Calculated properties

When YbNiIn4 in Cmcm (element: Ni) is calculated with a learned potential, harmonic, on a structure that the potential relaxed and DFT didn't, the minimum optical mode frequency at Γ from a machine-learning force field (MLFF, imaginary modes negative) is 48 cm^-1, the ML-potential frequency of the top Gamma-point phonon excluding the LO shift is 215 cm^-1, the lowest cell-doubling zone-boundary phonon frequency (MLIP, imaginary modes shown as negative) is 30 cm^-1, the MLIP minimum phonon frequency ω_min (negative if imaginary, otherwise 0) is 0 cm^-1, the MLIP maximum phonon frequency is 215 cm^-1 and the average phonon frequency from a machine-learning interatomic potential is 110 cm^-1.
We ran r²SCAN, of the electrons alone, at long wavelengths on ZnTl2Br4 in Pnma and found that its refractive index anisotropy (Δn) is 0.126 and its optical refractive index is 2.029.
When In6HoNa in P4/mmm is calculated with DFT (r2SCAN), the mean atomic volume is 24.6 Å³/atom.
We ran PBE-D4 on SiO2 with the CHA topology at 385 K and 1.5 bar (unary Xe adsorption) and found that its heat of adsorption Q_ads is 33.1 kJ/mol and its activation barrier for diffusion in the crystal is 13.7 RT.
When Sr3RuC4N4 in P-1 is calculated with r²SCAN+rVV10, the E_f is -0.64 eV/atom.
When NaCl-type tin monoarsenide (under uniaxial strain of +1% in the [001] direction) is calculated with DFT-PBEsol, the mean atomic volume is 23.5 Å³/atom.
We ran DFT (r2SCAN) on zinc-blende BePo in F-43m and found that its E_f is -0.13 eV/atom.
When Sn2Cd2Sr in P4/nmm (element: Sr) is calculated with a learned potential, harmonic, on a structure that the potential relaxed and DFT didn't, the minimum optical mode frequency at Γ from a machine-learning force field (MLFF, imaginary modes negative) is -20 cm^-1, the ML-potential frequency of the top Gamma-point phonon excluding the LO shift is 186 cm^-1, the lowest cell-doubling zone-boundary phonon frequency (MLIP, imaginary modes shown as negative) is -20 cm^-1, the MLIP minimum phonon frequency ω_min (negative if imaginary, otherwise 0) is -20 cm^-1 and the MLIP maximum phonon frequency is 190 cm^-1.
When hcp magnesium metal is calculated with DFT-PBE, the elastic constant C13 is 20.25 GPa, the elastic constant C33 is 65.86 GPa, the elastic constant C44 is 17.73 GPa, the Poisson's ratio (Hill) is 0.277, the longitudinal sound velocity vl (polycrystalline) is 5.917 km/s and the S-wave velocity of the polycrystalline material is 3.288 km/s. In experiments on it, the C13 is 21.7 GPa (hexagonal, single crystal, 293 K, ultrasonic), the C33 is 61.6 GPa (hcp, single crystal, 300 K), the C44 is 16.4 GPa (hcp, single crystal), the Poisson's ratio is 0.29 (>99% pure), the longitudinal speed of sound is 5.77 km/s (polycrystal, 295 K) and the transverse speed of sound is 3050 m/s (298 K, annealed).
We ran DFT (r2SCAN) on Be3Na2O4 in R32 and found that its theoretical density is 2.75 g cm⁻³, its energy relative to competing phases is 54 meV/atom and its E_coh is 5.19 eV/atom.
When LaCuOS in P4/nmm is calculated with DD-r²SCANH with spin-orbit coupling, the calculated band-gap energy is 3.06 eV. In the lab, it shows a band gap of 3.14 eV (tetragonal layered LaCuOS-type, powder, optical absorption edge).
When BiB2O4F in P32 is calculated with hybrid DFT (HSE06) (remark: without LO-TO splitting), the ω_max(Γ) is 1157 cm^-1.